Simulation summary

1. Al4N3P (No. 215), +2.25% biaxial strain in the (001) plane: PET-MAD-S 1.6 (machine-learned potential) average κ_L at 300 K 77.34 W m⁻¹ K⁻¹, κ_L perpendicular to c at 300 K 78.48 W m⁻¹ K⁻¹, κ_L along the c axis at 300 K 75.06 W m⁻¹ K⁻¹, isotopically pure lattice thermal conductivity κ_pure at 300 K, averaged over x, y and z 77.36 W m⁻¹ K⁻¹
2. V5Si3 (P63/mcm): r2SCAN logarithmic derivative of the magnetic moment with respect to volume 4.58, bulk modulus 178 GPa
3. PmLaBr5 (No. 11): r²SCAN+rVV10 total magnetic moment μ_tot excluding 4f electrons 0.00 μB per formula unit
4. Gd2(C3H2O6)3·6H2O (No. 155): HSE06 high-frequency relative permittivity 2.33, real part of the refractive index 1.53, linear birefringence 0.038, reflectivity below the band gap 0.043, electronic polarizability α_e 39.8 Å³ per formula unit
5. lithium metagermanate (No. 12): r2SCAN cell volume per atom 8.4 Å³/atom; vs measured: Li2GeO3 (Cmc21): volume 10.66 Å³/atom (diffraction)
6. KPbCr2F9 (Pnma): r²SCAN+U average QTAIM charge of K 0.92 e, average QTAIM charge of Pb 1.64 e, average QTAIM charge of Cr 2.07 e, average QTAIM charge of F -0.74 e
7. Ti2Zr3Ge3 (No. 193): r2SCAN orbital-resolved DOS at E_F for Zr 4d (eV⁻¹ per Zr atom) 0.48, orbital-resolved DOS at E_F for Ti 3d (eV⁻¹ per Ti atom) 0.94, orbital-resolved DOS at E_F for Ge 4s (eV⁻¹ per Ge atom) 0.004, orbital-resolved DOS at E_F for Ge 4p (eV⁻¹ per Ge atom) 0.060
8. Zn2Pb3Se5 (No. 160): rVV10 lowest ω_opt(Γ) (< 0 if imaginary) 18.68 cm⁻¹